Computed values

Q: What does r2SCAN give for Nb7 Te6 (No. 2)?
A: The average volume per atom is 23.8 Å³/atom.

Q: What does LDA give for Hf1 N2 O1 Zr1 (No. 107) (+0.5% uniaxial strain parallel to [110])?
A: The average volume per atom is 17.0 Å³/atom.

Task: estimate the HSE06 result for Sc2GaAlN4 (P4/mmm) (at 5 GPa).
Answer: average volume per atom 10.0 Å³/atom

Task: estimate the r2SCAN+rVV10 result for O8 Rb1 (No. 12).
Answer: average volume per atom 15.1 Å³/atom

Task: estimate the PBEsol result for C2 Hg1 O6 Sr1 (No. 148).
Answer: average volume per atom 13.3 Å³/atom

Q: What does MACE-MPA-0 (machine-learned potential) give for potassium uranate (K2UO4) (No. 139)?
A: The average volume per atom is 18.4 Å³/atom.
As measured, K2UO4 (I4/mmm) has a volume of 17.62 Å³/atom (diffraction).

Q: What does PBEsol give for ordered Ta0.5Nb0.5MnNi2 (No. 123) (-0.5% uniaxial strain parallel to [001])?
A: The average volume per atom is 12.2 Å³/atom.

Q: What does r2SCAN+rVV10 give for In1 O3 Tl3 (No. 11)?
A: The average volume per atom is 18.7 Å³/atom.

Task: estimate the r2SCAN result for O4 Sb1 Y1 (No. 14) (without spin polarization).
Answer: average volume per atom 12.5 Å³/atom

Task: estimate the r2SCAN result for Nb1 Np1 O6 Tl1 (No. 163).
Answer: average volume per atom 17.6 Å³/atom

Task: estimate the SevenNet-l3i5 (machine-learned potential) result for CaZn3SeTe3 (R3m) (at 6 GPa).
Answer: average volume per atom 27.7 Å³/atom

Q: What does r2SCAN give for Co1 Ga3 Ni2 (No. 123)?
A: The average volume per atom is 11.9 Å³/atom.